crystal  symmetry  system  functional  remark  result  experimental value
LuRh$_{2}$ Laves phase  -  -  PBEsol  -  polycrystalline Poisson's ratio ν (Hill average) 0.310; longitudinal sound velocity v$_{l}$ (polycrystalline) 4.803 km/s; transverse wave speed c$_{T}$ in a polycrystalline solid 2.521 km/s; θ$_{D}$ from the mean sound velocity 328.4 K  -
Ba$_{2}$FeRhO$_{6}$  R$\bar{3}$m  -  r2SCAN+U  -  calculated density 6.49 g/cm³; D(E$_{F}$) 0.20 per eV per atom  -
Hf$_{2}$ZrC$_{2}$N  P$\bar{3}$m1  -  PBE  -  formation enthalpy -1.3 eV per atom  -
cubic perovskite RbCaH$_{3}$  -  -  r2SCAN+rVV10  -  total magnetic moment per atom 0.0 μB/atom  -
cubic K$_{3}$Sb  -  -  PBEsol  -  bulk modulus K 15 GPa  -
LiMnF$_{3}$  R3c  -  r2SCAN  -  volume 11 Å³/atom  -
EuB$_{4}$O$_{7}$  P1  -  r2SCAN+U, with Eu²⁺ and U = 5 eV  -  lowest-lying empty 4f level position calculated with r2SCAN + Hubbard U 12.8 eV; highest filled 4f level in r2SCAN+U 2.2 eV  -
Hf$_{7}$B$_{4}$N$_{5}$  R$\bar{3}$m  -  PBE  -  calculated density 12.73 g/cm³; E$_{hull}$ (compound itself excluded from the hull) 14 meV/atom; cohesive energy (E$_{coh}$) 7.42 eV per atom; D(E$_{F}$) 0.23 per eV per atom  -
rock-salt ScSe  Fm-3m  -  r2SCAN  -  near-Fermi-level density of states (DOS, window half-width ≈ 0.2 eV) 0.602 states/eV per atom; Fermi-surface average of v$_{F}$ 6.649 10⁵ m/s; isotropically averaged Drude plasma energy 6.022 eV; bulk resistivity × MFP, directional mean 9.534 10⁻¹⁶ Ω m²  -
TiNiAs  P-62m  no spin  r2SCAN  -  calculated density 7.36 g/cm³; cohesive energy (E$_{coh}$) 4.86 eV per atom; D(E$_{F}$) 1.09 per eV per atom  -
NaCl-type MnTe (100) surface  -  -  r2SCAN+rVV10  -  surface formation energy 0.4 J/m2  -
Mg9Se8Br2  R-3m  -  r2SCAN  -  electronic dielectric constant 5.14  -
CsPdPb  P2$_{1}$/m  -  PBEsol  -  formation enthalpy -0.3 eV per atom  -
LiCaLaN$_{2}$  P3m1  -  a learned potential, harmonic, on a structure that the potential relaxed and DFT didn't  -  frequency of the softest zone-centre optic mode with a machine-learning interatomic potential (negative when imaginary) 108 cm⁻¹; ω$_{max}$(Γ) (MLIP, no LO-TO splitting) 521 cm⁻¹; phonon ω$_{min}$ over cell-doubling q (ML potential, < 0 if imaginary) 58 cm⁻¹; most negative phonon frequency (MLIP, 0 if no imaginary modes) 0 cm⁻¹; MLIP maximum phonon frequency 562 cm⁻¹; average phonon frequency from a machine-learning interatomic potential 281 cm⁻¹  -
Sb2Te3  P-3m1  -  r2SCAN  -  computed E$_{gap}$ 0.6 eV  Sb2Te3 (phase not stated): band gap 0.3 eV (thermal gap, slowly crystallized samples; zero gap also reported)
YIr5  P6/mmm  -  r2SCAN  -  formation enthalpy -0.3 eV per atom  -
InPS$_{4}$  I$\bar{4}$  -  PBE  -  computed E$_{gap}$ 2.3 eV  band gap 3.44 eV
PbO  P4/nmm  -  r2SCAN, of the electrons alone, at long wavelengths  -  birefringence 0.112; index of refraction 2.456  size of the birefringence 0.13 (litharge, at 671 nm, ordinary minus extraordinary index, Li light), refractive index 2.61 (litharge, average index, visible)
NaAl$_{2}$Si$_{2}$  P$\bar{3}$m1  -  PBEsol with the coupling to phonons  -  linear specific heat coefficient 6.39 mJ/(mol K²)  -
antifluorite Na$_{2}$Se  -  -  PBEsol  -  lowest zone-center optical phonon frequency (negative if imaginary) 158.5 cm⁻¹; average ε$_{∞}$ 3.969; directionally averaged lattice thermal conductivity κ$_{L}$ at room temperature 4.256 W m-1 K-1; Tr(κ$_{L}$)/3 at room temperature with zero isotopic mass variance 4.302 W m-1 K-1; polarization-averaged long-wavelength refractive index 1.992; Δn (n$_{e}$ − n$_{o}$) 0.000  -
Cd$_{2}$Mn$_{3}$O$_{8}$  C2/m  -  r2SCAN+U fit to orders, mean field  -  mean-field estimate of the Curie point from J$_{ij}$ fitted to spin-configuration energies 96 K  -
ThGeTe  I4/mmm  -  r2SCAN+D4  -  smallest principal value of ħω_p 1.65 eV; negative of the ratio of the real to the imaginary part of the permittivity at 633 nm 0.00; reflectivity at 633 nm 33 %; solar absorptance of a flat surface 55 %; luminous transmittance in daylight (10 nm film) 35 %  -
CsLiMn$_{2}$Sb$_{2}$  I4mm  -  a study of an altermagnet's splitting in HSE06 (with r2SCAN+rVV10's k-mesh correction)  from a coarse k-mesh  HSE06 mean altermagnetic band splitting 0.115 eV  -
MgZnSe2  P3m1  -  LDA  -  lowest zone-center optical phonon frequency (negative if imaginary) 51.26 cm⁻¹  -